First-principles data

When trigonal CrSrCsCl6 [P312] is calculated with r2SCAN+U+rVV10 shifted to the HSE06 gap, the long-wavelength index of refraction is 1.64, the high-frequency dielectric constant is 2.70, the n at 589 nm is 1.67, the Δn(λ → ∞) is 0.009, the optical birefringence at 589 nm is 0.010 and the V-number is 31.
When orthorhombic Nb4CsCl11 [Pmma] is calculated with r2SCAN shifted to the HSE06 gap, the long-wavelength index of refraction is 2.43, the high-frequency dielectric constant is 5.89, the n at 589 nm is 2.03, the Δn(λ → ∞) is 0.601, the optical birefringence at 589 nm is 1.045 and the direct absorption onset at α = 1 μm⁻¹ is 1.47 eV.
We ran r2SCAN shifted to the HSE06 gap on monoclinic ordered Na1.5Li0.5BeF4 [P21/c] and found that its long-wavelength index of refraction is 1.33, its high-frequency dielectric constant is 1.78, its n at 589 nm is 1.34, its Δn(λ → ∞) is 0.002, its optical birefringence at 589 nm is 0.002 and its V-number is 130.
We ran r2SCAN+rVV10 shifted to the HSE06 gap on monoclinic AcCeK2Te4 [P2/m] and found that its long-wavelength index of refraction is 2.25, its high-frequency dielectric constant is 5.07, its n at 589 nm is 2.38, its Δn(λ → ∞) is 0.118, its optical birefringence at 589 nm is 0.156 and its direct absorption onset at α = 1 μm⁻¹ is 3.32 eV.
When monoclinic CuYSrTe3 [P21/m] is calculated with r2SCAN+rVV10 shifted to the HSE06 gap, the long-wavelength index of refraction is 2.77, the high-frequency dielectric constant is 7.65, the n at 589 nm is 3.16, the Δn(λ → ∞) is 0.104, the optical birefringence at 589 nm is 0.227 and the direct absorption onset at α = 1 μm⁻¹ is 1.98 eV.
We ran r2SCAN shifted to the HSE06 gap on monoclinic Ag3OF [P21/c] and found that its long-wavelength index of refraction is 2.90, its high-frequency dielectric constant is 8.41, its n at 589 nm is 3.24, its Δn(λ → ∞) is 0.469, its optical birefringence at 589 nm is 0.963 and its direct absorption onset at α = 1 μm⁻¹ is 1.16 eV.
We ran r2SCAN+rVV10 shifted to the HSE06 gap on monoclinic Ag2BaSiSe2S2 [C2] and found that its long-wavelength index of refraction is 2.47, its high-frequency dielectric constant is 6.11, its n at 589 nm is 2.64, its Δn(λ → ∞) is 0.154, its optical birefringence at 589 nm is 0.194 and its direct absorption onset at α = 1 μm⁻¹ is 2.87 eV.
When CaMg14CoO16 [Pmmm] is calculated with r2SCAN+U shifted to the HSE06 gap, the long-wavelength index of refraction is 1.72, the high-frequency dielectric constant is 2.96, the n at 589 nm is 1.74, the Δn(λ → ∞) is 0.014, the optical birefringence at 589 nm is 0.016 and the V-number is 60.
When monoclinic TaPbRbS4 [P21/m] is calculated with r2SCAN shifted to the HSE06 gap + spin-orbit coupling, the long-wavelength index of refraction is 2.38, the high-frequency dielectric constant is 5.65, the n at 589 nm is 2.56, the Δn(λ → ∞) is 0.161, the optical birefringence at 589 nm is 0.225 and the V-number is 9.4.
When monoclinic UBiRb2Te4 [P2/m] is calculated with r2SCAN+rVV10 shifted to the HSE06 gap, the long-wavelength index of refraction is 2.75, the high-frequency dielectric constant is 7.55, the n at 589 nm is 2.64, the Δn(λ → ∞) is 0.367, the optical birefringence at 589 nm is 0.172 and the direct absorption onset at α = 1 μm⁻¹ is 1.50 eV.
When monoclinic ThAlCsS4 [P21/m] is calculated with r2SCAN+rVV10 shifted to the HSE06 gap, the long-wavelength index of refraction is 2.21, the high-frequency dielectric constant is 4.90, the n at 589 nm is 2.31, the Δn(λ → ∞) is 0.077, the optical birefringence at 589 nm is 0.099 and the V-number is 16.
When orthorhombic ZnAgRbSe2 [Cmme] is calculated with r2SCAN+rVV10 shifted to the HSE06 gap, the long-wavelength index of refraction is 2.31, the high-frequency dielectric constant is 5.34, the n at 589 nm is 2.46, the Δn(λ → ∞) is 0.092, the optical birefringence at 589 nm is 0.119 and the direct absorption onset at α = 1 μm⁻¹ is 3.15 eV.
When Ba4Mn3ZrO12 [R-3m] is calculated with r2SCAN+U shifted to the HSE06 gap, the long-wavelength index of refraction is 2.20, the high-frequency dielectric constant is 4.83, the n at 589 nm is 2.28, the Δn(λ → ∞) is 0.094, the optical birefringence at 589 nm is 0.114 and the V-number is 20.
We ran r2SCAN+rVV10 shifted to the HSE06 gap on trigonal Mg5BaSb4 [P-3m1] and found that its long-wavelength index of refraction is 3.19, its high-frequency dielectric constant is 10.2, its n at 589 nm is 4.00, its Δn(λ → ∞) is 0.126, its optical birefringence at 589 nm is 0.339 and its direct absorption onset at α = 1 μm⁻¹ is 1.79 eV.
We ran r2SCAN+rVV10 shifted to the HSE06 gap on monoclinic PuYRb2Se4 [P2/m] and found that its long-wavelength index of refraction is 2.23, its high-frequency dielectric constant is 4.99, its n at 589 nm is 2.40, its Δn(λ → ∞) is 0.169, its optical birefringence at 589 nm is 0.284 and its direct absorption onset at α = 1 μm⁻¹ is 2.23 eV.
When orthorhombic HgPrCsSe3 [Cmcm] is calculated with r2SCAN+rVV10 shifted to the HSE06 gap, the long-wavelength index of refraction is 2.44, the high-frequency dielectric constant is 5.95, the n at 589 nm is 2.68, the Δn(λ → ∞) is 0.176, the optical birefringence at 589 nm is 0.241 and the direct absorption onset at α = 1 μm⁻¹ is 2.36 eV.
We ran r2SCAN+rVV10 shifted to the HSE06 gap on tetragonal BeSe (beryllium selenide) [P4/nmm] and found that its long-wavelength index of refraction is 2.30, its high-frequency dielectric constant is 5.30, its n at 589 nm is 2.38, its Δn(λ → ∞) is 0.097, its optical birefringence at 589 nm is 0.112 and its V-number is 24. In the lab, BeSe (F-43m) shows an electronic permittivity of 6.1.
When monoclinic PaBa2Na3S6 [C2/m] is calculated with r2SCAN+rVV10 shifted to the HSE06 gap, the long-wavelength index of refraction is 2.13, the high-frequency dielectric constant is 4.54, the n at 589 nm is 2.23, the Δn(λ → ∞) is 0.064, the optical birefringence at 589 nm is 0.071 and the V-number is 14.
We ran r2SCAN shifted to the HSE06 gap on TlRh(SO4)2 [C2/m] and found that its long-wavelength index of refraction is 1.84, its high-frequency dielectric constant is 3.40, its n at 589 nm is 1.89, its Δn(λ → ∞) is 0.037, its optical birefringence at 589 nm is 0.043 and its V-number is 28.
We ran r2SCAN shifted to the HSE06 gap on monoclinic NpMgNa2Se4 [P2/m] and found that its long-wavelength index of refraction is 2.38, its high-frequency dielectric constant is 5.67, its n at 589 nm is 2.63, its Δn(λ → ∞) is 0.202, its optical birefringence at 589 nm is 0.287 and its direct absorption onset at α = 1 μm⁻¹ is 2.23 eV.
When triclinic C18H18N8NiO2 [P-1] is calculated with r2SCAN+rVV10 shifted to the HSE06 gap, the long-wavelength index of refraction is 1.72, the high-frequency dielectric constant is 2.97, the n at 589 nm is 1.75, the Δn(λ → ∞) is 0.124, the optical birefringence at 589 nm is 0.131 and the V-number is 34.
When trigonal ThGaKBr6 [P-31c] is calculated with r2SCAN+rVV10 shifted to the HSE06 gap, the long-wavelength index of refraction is 1.84, the high-frequency dielectric constant is 3.37, the n at 589 nm is 1.89, the Δn(λ → ∞) is 0.057, the optical birefringence at 589 nm is 0.068 and the V-number is 24.
We ran r2SCAN shifted to the HSE06 gap on Ra3Sc4O9 [R-3m] and found that its long-wavelength index of refraction is 2.03, its high-frequency dielectric constant is 4.12, its n at 589 nm is 2.07, its Δn(λ → ∞) is 0.067, its optical birefringence at 589 nm is 0.075 and its V-number is 37.
When rhombohedral GdPb4Sb3O13 [R3m] is calculated with r2SCAN shifted to the HSE06 gap, the long-wavelength index of refraction is 2.18, the high-frequency dielectric constant is 4.76, the n at 589 nm is 2.26, the Δn(λ → ∞) is 0.001, the optical birefringence at 589 nm is 0.006 and the direct absorption onset at α = 1 μm⁻¹ is 3.00 eV.